Computed values

formula  symmetry  method  linear specific heat coefficient at the r2SCAN level [mJ/(mol K²)]  measured
AlB2-type magnesium diboride  P6/mmm, no. 191  r2SCAN with the coupling to phonons  2.56  Sommerfeld coefficient = 2.529 mJ/(mol K²) (polycrystal, specific heat)
Pt3LaSi  P4mm, no. 99  r2SCAN with the coupling to phonons  11.62  Sommerfeld coefficient = 9 mJ/(mol K²) (specific heat)
zirconium(III) nitride  P63/mmc, no. 194  r2SCAN with the coupling to phonons  0.50  ZrN (B1, Fm-3m): Sommerfeld coefficient = 2.66 mJ/(mol K²) (low-temperature specific heat)
AlTi2N  P63/mmc, no. 194  r2SCAN with the coupling to phonons  5.52  Sommerfeld coefficient = 5.92 mJ/(mol K²) (MAX phase, low-temperature heat capacity)
rock salt tantalum(IV) carbide  Fm-3m, no. 225  r2SCAN with the coupling to phonons  2.75  Sommerfeld coefficient = 3.1 mJ/(mol K²) (from the normal state's heat capacity, on a pressed powder)
AlTiNi2  Fm-3m, no. 225  r2SCAN with the coupling to phonons  12.45  Sommerfeld coefficient = 13.368 mJ/(mol K²) (Heusler)
Pt  Fm-3m  r2SCAN with the coupling to phonons  7.66  Sommerfeld coefficient = 6.72 mJ/(mol K²)
hexagonal palladium monotelluride  -  r2SCAN with the coupling to phonons  6.22  Sommerfeld coefficient = 6.3 mJ/(mol K²) (below 10 K, from the heat capacity, on a polycrystal)
C15 Mg2La  Fd-3m, no. 227  r2SCAN with the coupling to phonons  7.96  Sommerfeld coefficient = 12.69 mJ/(mol K²)
NbO  Pm-3m  r2SCAN with the coupling to phonons  2.47  Sommerfeld coefficient = 2.48 mJ/(mol K²) (ordered defect NaCl)
SnNi3  Pmmn, no. 59  r2SCAN with the coupling to phonons  6.12  SnNi3 (P63/mmc): Sommerfeld coefficient = 9 mJ/(mol K²) (from the heat capacity, on a polycrystal)
D03 Mg3La  -  r2SCAN with the coupling to phonons  5.74  Sommerfeld coefficient = 3.7 mJ/(mol K²) (specific heat)